First-principles data

With r2SCAN with HSE06 band edges, we obtain for Mn at the Mg position (Mn_Mg) in double perovskite lanthanum magnesium titanate (remark: further charges may be stable) a ZPL (h⁺ capture at q = +1) of 2.80 eV, a Franck-Condon shift d_FC for capture of a hole by a center of charge +1 of 1.21 eV, a mean phonon energy E_ph for capture of a hole by the +1 charge state of 66 meV, a lower bound to the Huang-Rhys S factor for hole capture at a centre in charge state +1 of 18.4 and an E_em (radiative h⁺ capture, initial charge +1) of 1.59 eV.

Calculations on copper aluminate spinel (+0.5% strain applied along the [001] axis) with r²SCAN yield a volume per atom of 9.4 Å³ per atom. In experiments on unstrained CuAl2O4 (Fd-3m), the volume is 9.33 Å³/atom (diffraction).

Calculations on rubidium lithium hafnium sulfide (RbLiHfS₃) (space group Cmcm) (at a temperature of 300 K) with r²SCAN yield a lattice thermal conductivity along the a axis within a single 100 nm grain of 2.9 W/m-K, a single-grain lattice thermal conductivity κ_l (b axis, 100 nm grain) of 0.61 W/m-K and an intragrain lattice thermal conductivity along c for a grain size of 100 nm of 2.5 W/m-K.

With r²SCAN, we obtain for calcium gallium phosphide (Ca₃Ga₂P₄) (space group Pnnm) an average frequency weighted by the Ca partial VDOS of 177 cm^-1, an average frequency weighted by the Ga partial VDOS of 162 cm^-1 and an average frequency weighted by the P partial VDOS of 254 cm^-1.